Calculated properties

Q: What does DFT (r2SCAN) give for Pu3SrRb2O12 (#2)?
A: The volume is 16.8 Å³/atom.

Task: estimate the DFT (r2SCAN) result for TaHfB2 (#38).
Answer: volume 12.0 Å³/atom

Task: estimate the r2SCAN+U result for Na3FeBO7P (#11).
Answer: volume 11.6 Å³/atom

Q: What does r2SCAN+rVV10 give for Tm2Si2O7 (#12)?
A: The volume is 12.5 Å³/atom.
Experimentally, Tm2Si2O7 (C2/m) has a volume of 12.69 Å³/atom (293 K, diffraction).

Task: estimate the DFT (r2SCAN) result for FrTl2In (P21/m).
Answer: volume 38.5 Å³/atom

Task: estimate the DFT (r2SCAN) result for Ti4AlN5 (#156).
Answer: volume 9.7 Å³/atom

Task: estimate the DFT (r2SCAN) result for ZrCdAc2O6 (#14).
Answer: volume 15.1 Å³/atom

Task: estimate the r2SCAN+rVV10 result for Lu2CaTe4 (#10).
Answer: volume 32.9 Å³/atom

Task: estimate the DFT (r2SCAN) result for MgSe (P42/mnm).
Answer: volume 27.3 Å³/atom

Task: estimate the DFT (r2SCAN) result for Al15Ga3Cu2La5 (#107).
Answer: volume 20.2 Å³/atom

Task: estimate the r2SCAN+rVV10 result for ZnMn2O8 (P-3).
Answer: volume 13.3 Å³/atom

Task: estimate the r2SCAN+rVV10 result for PmTlNa2I6 (#146).
Answer: volume 40.9 Å³/atom

Q: What does r2SCAN+rVV10 give for C20H23N3O7 (#1)?
A: The volume is 8.7 Å³/atom.

Task: estimate the SevenNet-l3i5 (machine-learned potential) result for BiPtAs (#198).
Answer: volume 22.4 Å³/atom

Task: estimate the MACE-MPA-0 (machine-learned potential) result for ZnSnMg2O4 (#10).
Answer: volume 11.7 Å³/atom

Q: What does DFT (LDA) give for Cs2Cu2TeSe (Pm)?
A: The volume is 36.2 Å³/atom.